DFT results

At the DFT-LDA level, BN (F-43m) shows a mean linear thermal expansion coefficient at 300 K of 1.552 10⁻⁶/K, a mean Grüneisen parameter at 300 K of 0.823, a heat capacity at constant pressure at 300 K of 15.758 J/(mol K) and an entropy at 298.15 K of 6.462 J/(mol K). Experimentally, it has a linear thermal expansion coefficient of 3.5 10⁻⁶/K (cubic) and a heat capacity of 15.79 J/(mol K) (c-BN, cubic, 298.15 K, adiabatic calorimetry). Experimentally, BN (phase not stated) has a standard entropy of 14.8 J/(mol K) (298 K).

At the GGA-PBEsol level, M'-yttrium tantalate (YTaO4) shows a mean linear thermal expansion coefficient at 300 K of 7.640 10⁻⁶/K, a mean Grüneisen parameter at 300 K of 1.329, a heat capacity at constant pressure at 300 K of 114.96 J/(mol K) and an entropy at 298.15 K of 114.12 J/(mol K). In experiments on it, the standard entropy is 115.6 J/(mol K) (M' monoclinic, powder, 298 K, cryogenic heat capacity measurements). In experiments on YTaO4 (C2/c), the linear thermal expansion coefficient is 10 10⁻⁶/K (polycrystal, 298 to 1673 K, push-rod dilatometry).

At the PET-OMAD-S (machine-learned potential) level, Ge5C3 (P-43m) shows a mean linear thermal expansion coefficient at 300 K of 5.351 10⁻⁶/K, a mean Grüneisen parameter at 300 K of 0.957, a heat capacity at constant pressure at 300 K of 153.76 J/(mol K) and an entropy at 298.15 K of 156.40 J/(mol K).

According to PET-MAD, harmonic (on a structure that the potential relaxed and DFT didn't), SrHgS2 (Pnnm) (element: Sr) has a ratio of the lowest phonon gap's upper edge to its lower (1 if there is no gap) by a learned potential of 1.22, a zero-point energy by a learned potential of 28.9 meV per atom, a vibrational entropy at 298 K by a learned potential of 159.2 J/(mol K), a harmonic heat capacity at 298 K by a learned potential of 93.6 J/(mol K), a mean frequency of Sr's vibrations by a learned potential of 110 cm⁻¹ and a root-mean-square displacement of Sr along one axis at 298 K by a learned potential of 0.127 Å.

At the a learned potential, harmonic, at constant volume, on a structure that the potential relaxed and DFT didn't level, Cu2PtCl6 (C2/m) shows a harmonic heat capacity at 298 K by a learned potential of 206.1 J/(mol K).

According to a learned potential, harmonic, on a structure that the potential relaxed and DFT didn't, Na2NiIrH6 (Fm-3m) (element: H) has a ratio of the lowest phonon gap's upper edge to its lower (1 if there is no gap) by a learned potential of 1.05, a zero-point energy by a learned potential of 129.6 meV per atom, a vibrational entropy at 298 K by a learned potential of 144 J/(mol K), a frequency of the octahedra's tilt (negative if imaginary) by a learned potential of 476 cm⁻¹, a mean frequency of H's vibrations by a learned potential of 1045 cm⁻¹ and a root-mean-square displacement of H along one axis at 298 K by a learned potential of 0.156 Å.

At the GGA-PBEsol level, TiSiC2 (P3m1) shows a lowest optical phonon at the zone centre (negative if imaginary) of 200.3 cm⁻¹, a mean linear thermal expansion coefficient at 300 K of 2.157 10⁻⁶/K, a mean Grüneisen parameter at 300 K of 0.479, a heat capacity at constant pressure at 300 K of 64.28 J/(mol K) and an entropy at 298.15 K of 52.12 J/(mol K).

At the a learned potential, harmonic, on a structure that the potential relaxed and DFT didn't level, Tl2AgCuS2 (Pccm) (element: Cu) shows a ratio of the lowest phonon gap's upper edge to its lower (1 if there is no gap) by a learned potential of 1, a zero-point energy by a learned potential of 19.8 meV per atom, a vibrational entropy at 298 K by a learned potential of 290.4 J/(mol K), a mean frequency of Cu's vibrations by a learned potential of 84 cm⁻¹ and a root-mean-square displacement of Cu along one axis at 298 K by a learned potential of 0.174 Å.

According to GGA-PBEsol, SiSn (P-6m2) has a lowest optical phonon at the zone centre (negative if imaginary) of 44.23 cm⁻¹, a mean linear thermal expansion coefficient at 300 K of 3.960 10⁻⁶/K, a thermal expansion coefficient across the c axis at 300 K of 3.609 10⁻⁶/K, a thermal expansion coefficient along the c axis at 300 K of 4.663 10⁻⁶/K, a mean Grüneisen parameter at 300 K of 0.527 and a heat capacity at constant pressure at 300 K of 44.78 J/(mol K).

According to PET-OMAD-S (machine-learned potential), RbBiS2 (R-3m) has an entropy at 298.15 K of 163.32 J/(mol K).

According to a learned potential, harmonic, at constant volume, on a structure that the potential relaxed and DFT didn't, Sr3CdZn5O9 (Cc) has a harmonic heat capacity at 298 K by a learned potential of 371 J/(mol K).

At the GGA-PBEsol level, half-Heusler YNiBi shows a lowest optical phonon at the zone centre (negative if imaginary) of 152.5 cm⁻¹, a mean linear thermal expansion coefficient at 300 K of 11.39 10⁻⁶/K, a mean Grüneisen parameter at 300 K of 1.684, a heat capacity at constant pressure at 300 K of 73.20 J/(mol K) and an entropy at 298.15 K of 112.08 J/(mol K).

According to r²SCAN, harmonic, WNiB2 (Pnma) (element: Ni) has a ratio of the lowest phonon gap's upper edge to its lower (1 if there is no gap) by r2SCAN of 1.13, a zero-point energy by r2SCAN of 74.1 meV per atom, a vibrational entropy at 298 K by r2SCAN of 72.0 J/(mol K), a mean frequency of Ni's vibrations by r2SCAN of 255 cm⁻¹, a mean force constant of Ni by r2SCAN of 257 N/m and a root-mean-square displacement of Ni along one axis at 0 K by r2SCAN of 0.0356 Å.

According to GGA-PBEsol, Cu3Au-type Ni3Sn has a lowest optical phonon at the zone centre (negative if imaginary) of 146.3 cm⁻¹, a mean linear thermal expansion coefficient at 300 K of 11.73 10⁻⁶/K, a mean Grüneisen parameter at 300 K of 2.103, a heat capacity at constant pressure at 300 K of 97.08 J/(mol K) and an entropy at 298.15 K of 124.36 J/(mol K). Experiment gives Ni3Sn (P63/mmc) a heat capacity of 23.821 cal/(mol K) (298 K). Experiment gives Ni3Sn (β') a standard entropy of 131.4 J/(mol K) (298 K).

At the a learned potential, harmonic, on a structure that the potential relaxed and DFT didn't level, CaGdOsH6 (F-43m) (element: H) shows a ratio of the lowest phonon gap's upper edge to its lower (1 if there is no gap) by a learned potential of 1.59, a zero-point energy by a learned potential of 142.3 meV per atom, a vibrational entropy at 298 K by a learned potential of 130.5 J/(mol K), a mean frequency of H's vibrations by a learned potential of 1079 cm⁻¹ and a root-mean-square displacement of H along one axis at 298 K by a learned potential of 0.153 Å.

At the PBEsol, harmonic level, CaMgIn6 (Fm-3m) shows a ratio of the lowest phonon gap's upper edge to its lower (1 if there is no gap) by PBEsol of 1.11, a zero-point energy by PBEsol of 17.6 meV per atom and a vibrational entropy at 298 K by PBEsol of 384.0 J/(mol K).